Simulation summary

formula & space group & case & functional & electronic specific heat coefficient [mJ/(mol K²)] & experiment \\
\hline
Pt3NiAl4 & P4/mmm, no. 123 & - & PBEsol+DMFT & 6.664 & - \\
ZrMoN & P4/nmm, no. 129 & - & PBEsol+DMFT & 3.063 & - \\
Ru4FeAl3 & P4/mmm, no. 123 & - & PBEsol+DMFT & 24.424 & - \\
Mo2Co3Ag2 & R3m, no. 160 & - & PBEsol+DMFT & 57.127 & - \\
PtNi7 & P-6m2, no. 187 & - & PBEsol+DMFT & 138.08 & - \\
Gd2CoAl4Ge2(001) surface & I4/mmm, no. 139 & 9.7-Å-thick slab & PBEsol+DMFT & 14.616 & - \\
TiNbAu & P4/nmm & - & PBEsol+DMFT & 7.116 & - \\
Ti2GaSi3 & Amm2, no. 38 & - & PBEsol+DMFT & 5.232 & - \\
MoIrSi & P-62m, no. 189 & - & PBEsol+DMFT & 7.968 & - \\
Co4CuRuAl2 & Cmmm, no. 65 & - & PBEsol+DMFT & 68.840 & - \\
RuRh2Pt & P4/mmm & - & PBEsol+DMFT & 10.884 & - \\
RuRh8 & - & (100)-oriented film, slab thickness ca. 8 Å, Miller indices {110} in the underlying cubic lattice, Au substitution at the outermost Rh positions & PBEsol+DMFT & 37.881 & - \\
YFeAl4 & Pmma, no. 51 & - & PBEsol+DMFT & 8.280 & - \\
NbRhCoGa(110) surface & F-43m, no. 216 & 4.3-Å-thick slab & PBEsol+DMFT & 12.432 & - \\
MnCoS2 & P-4m2, no. 115 & isolated sheet, 2L & PBEsol+DMFT & 12.372 & - \\
MgTi2Sn & P4/mmm, no. 123 & in the unit cell of MgSc2Sn & PBEsol+DMFT & 28.440 & - \\
HfTiGe2 & R-3m & - & PBEsol+DMFT & 2.632 & - \\
CoAu2AgIn & P3m1, no. 156 & - & PBEsol+DMFT & 38.985 & - \\
MoNi3 & P63/mmc, no. 194 & - & PBEsol+DMFT & 12.816 & - \\
Ta4Fe5Ge & P4/mmm, no. 123 & - & PBEsol+DMFT & 98.63 & - \\
D019 Ti3Sn & P63/mmc, no. 194 & - & PBEsol+DMFT & 14.960 & - \\
GeTiSe3 & R-3, no. 148 & isolated sheet, layer number N = 1 & PBEsol+DMFT & 12.110 & - \\
CoPtNiSi3 & Pmm2, no. 25 & uniaxial [100] strain of -3.6%, laterally clamped & PBEsol+DMFT & 8.256 & - \\
Ti2Cu2C & R-3m & on the lattice of Ti2Au2C & PBEsol+DMFT & 7.075 & - \\
TiVN2 & R-3m, no. 166 & biaxial ε_∥ = -1.5%, (0001) plane & PBEsol+DMFT & 8.716 & - \\
hexagonal TiB2 & - & uniaxial [11-20] strain of -2.25%, laterally clamped & PBEsol+DMFT & 1.038 & unstrained TiB2 (P6/mmm): Sommerfeld coefficient = 1.08 mJ/(mol K²) \\
Ni3Au & I4/mmm, no. 139 & - & PBEsol+DMFT & 70.40 & - \\
BaV5O8 & P4/m & - & PBEsol+DMFT & 19.54 & - \\
delafossite PdCoO2 & R-3m, no. 166 & biaxial ε_∥ = +1.6%, (10-10) plane & PBEsol+DMFT & 1.596 & unstrained PdCoO2 (R-3m): Sommerfeld coefficient = 1.28 mJ/(mol K²) \\
TiVO4 & C2221, no. 20 & - & PBEsol+DMFT & 97.32 & - \\
VW3O8 & Imm2, no. 44 & - & PBEsol+DMFT & 14.92 & - \\
Ba2TiTaO6 & Fm-3m, no. 225 & under 1.5 GPa pressure & PBEsol+DMFT & 11.07 & - \\